Calculated properties

* dolomite CaMg(CO3)2 (R-3), (0001) surface, ending in half a plane of Ca over CO3, from the bulk band edges: r2SCAN surface electron affinity 0.26 eV
* CeRuH6 (R-3m): r2SCAN shifted to the HSE06 gap computed onset above band gap 0.00 eV, onset of direct absorption at 10 per μm 1.71 eV, direct absorption at 589 nm 33 per μm, efficiency of an ideal solar cell 0.5 μm thick by direct absorption 30.1 %
* SrAu2Al5 (Immm): r2SCAN field gradient Vzz (Sr) 6.43 ×10²¹ V/m², field gradient's asymmetry (Sr) 0.05, quadrupole coupling size (Sr) 47.4 MHz, highest NQR line (Sr) 7.90 MHz
* Fm-3m TiN(100) on R-3m SrNiF6(11-20): r2SCAN+rVV10 shortest distance across 1.78 Å, interface dipole -4.61 eV
* Sc2InN3 (P-3m1), at 8 GPa: r2SCAN change in volume -3.574 %
* AuCoO2 (P6_3/mmc), -1.5% [0001] uniaxial strain: HSE06 volume 10.8 Å³ per atom
* ZnTe(110)/Si2N2O(100): r2SCAN+rVV10 with HSE06 band edges valence offset (film less substrate) 2.01 eV, conduction offset (film less substrate) -2.61 eV
* Ta2Ag (P4/nmm), keeping the Ta2Pd lattice: r2SCAN lowest optical phonon at the zone centre (negative if imaginary) 85.56 cm⁻¹
* beta-FeB (Pnma): PBEsol lattice constant a 5.318 Å, lattice constant c 3.955 Å [experiment: a = 5.493 Å (polycrystal, XRD, on the paper's own axes)]
* Y2AgGa2 (P4/mbm): r2SCAN resistivity times mean free path along worst axis 18.1 ×10⁻¹⁶ Ω m²
* Hf2Pd2Ga3 (C2/m): r2SCAN nearest neighbours (Pd–Ga) 2.52 Å, nearest neighbours (Ga–Ga) 2.53 Å, nearest neighbours (Hf–Ga) 2.77 Å
* TlZnB5O10 (P2_1/c): r2SCAN energy of formation -2.17 eV per atom
* CaAg2SiSe4 (I222): r2SCAN+rVV10 energy above hull 42 meV/atom, cohesive energy 3.81 eV/atom, density 5.23 g/cm³
* perovskite NaNiF3: r2SCAN+U shifted to the HSE06 gap onset of direct absorption at 1 per μm 6.52 eV, computed onset above band gap 0.24 eV, onset of direct absorption at 10 per μm 6.64 eV, direct absorption at 589 nm 0.00 per μm, efficiency of an ideal solar cell 0.5 μm thick by direct absorption 0.0 %
* TlMnPuSe3 (Cmcm): r2SCAN+rVV10 electron mass (along a) 7.2 m_e, electron mass (along c) 8.0 m_e, electron mass (along b) 17 m_e
* amorphous Hf0.7Pr0.3O1.35N0.34 on GaN: r2SCAN with hybrid band edges (remark: a learned potential made the glass; 4f levels left out) hole barrier -0.154 eV